Simulation summary

LDA gives the bismuth aluminum hydride BiAlH₆ (#225) an atomic volume of 14 Å³ per atom.

r2SCAN gives the V-W compound VW₃ (#71) a magnetic moment per atom of 0.0 Bohr magnetons per atom.

PET-OMat-S (machine-learned potential) predicts that Na₂Mg₂AsBi (#99) has an elastic stiffness c44 of 13.08 GPa, a Voigt-Reuss-Hill Poisson ratio ν_VRH of 0.261, a longitudinal sound velocity v_l (polycrystalline) of 3.470 km/s, a shear sound speed (polycrystalline) of 1.974 km/s and a Debye temperature (elastic) of 218.8 K.

r2SCAN+rVV10 gives the sodium tin antimonide Na₈SnSb₄ (#227) a F_vib including zero-point energy at 50 K of 21 meV atom⁻¹, a F_vib including zero-point energy at 100 K of 15 meV atom⁻¹, a F_vib including zero-point energy at 200 K of -11 meV atom⁻¹, a F_vib including zero-point energy at 298 K of -49 meV atom⁻¹, a F_vib including zero-point energy at 600 K of -208 meV atom⁻¹ and a F_vib including zero-point energy at 1000 K of -480 meV atom⁻¹.

r2SCAN gives a (011̄) slab of lithium indium niobium chloride LiInNb₃Cl₉ (#2) (Cl termination above Cl, Cl and Li, from the bulk band edges) a VBM depth below vacuum of 5.1 eV.

r2SCAN+rVV10 predicts that C₇H₅BrN₂S (#2) has an E_hull of 355 meV atom⁻¹, a cohesive energy (E_coh) of 4.89 eV atom⁻¹ and a ρ of 1.93 g/cm^3.

r2SCAN predicts that B20 manganese silicide has a magnetic moment per atom of 1.0 Bohr magnetons per atom. When it is measured, the saturation moment per atom is 0.2 μB (cubic B20, single crystal, SQUID magnetometry).

r2SCAN gives Hf₂FeCoIr₂Al₂ (#115) a bulk modulus B_0 of 207 GPa.

r2SCAN+U+SOC predicts that mobile holes (h⁺) in double perovskite Sr₂CoNbO₆ (#225) has a 300 K Seebeck coefficient when doped to 1e+18 carriers per cubic centimeter of 812 μV K⁻¹, a 300 K Seebeck coefficient when doped to 1e+19 carriers per cubic centimeter of 614 μV K⁻¹, a 300 K Seebeck coefficient when doped to 1e+20 carriers per cubic centimeter of 417 μV K⁻¹ and a 300 K Seebeck coefficient when doped to 1e+21 carriers per cubic centimeter of 227 μV K⁻¹.

r2SCAN+rVV10 gives the potassium copper niobium sulfide K₂CuNbS₄ (#70) a bulk modulus B_0 of 25 GPa.

r2SCAN gives Cu migration by the vacancy mechanism in Ni (Fm-3m) (fcc, on Ni's site, paired with a vacancy of Ni) a barrier to long-range migration in three dimensions of 1.23 eV, a maximum saddle-point energy of jumps in which the solute moves of 0.97 eV, a diffusion activation energy Q of 2.73 eV, a formation energy of a vacancy of 1.52 eV and a vacancy–solute binding energy (positive values indicate attraction) of 0.02 eV. Experimentally, Ni (Fm-3m) has an activation energy of diffusion of 258 kJ/mol (for Cu).

LDA predicts that lithium azide (#166) (remark: doubtful) has a directional harmonic mean hole mass ⟨1/m_h*⟩⁻¹ of 1.902 m0.

r2SCAN gives the (100) surface of SrLaRh4 (F-43m) (ending in half a plane of La over 2 Rh) an E_vac − E_F of 3.1 eV.

HSE06 predicts that Li3TaS3Te (R3m) (remark: doubtful) has an electron band mass of 1.31 m0.

RPBE predicts that a (101̄0) slab of iron cobalt germanide FeCo₅Ge₃ (#193) (remark: on the first side of (10−10), next to Co) has a dissociative adsorption barrier of gas-phase CH₄ (RPBE) of 1.20 eV, a CH₄ dissociation TS energy (RPBE) of 1.20 eV and a RPBE dissociative adsorption energy of CH₄ (adjacent fragments) of 0.87 eV.

r2SCAN with HSE06 band edges gives interstitial Mo in β-magnesium molybdate a transition level ε(2+/+) measured from the VBM of 3.18 eV, a transition level ε(2+/+) measured down from the CBM of 2.01 eV, a transition level ε(+/0) measured from the VBM of 3.99 eV, a transition level ε(+/0) measured down from the CBM of 1.21 eV, a transition level ε(0/-) measured from the VBM of 4.93 eV and a transition level ε(0/-) measured down from the CBM of 0.26 eV.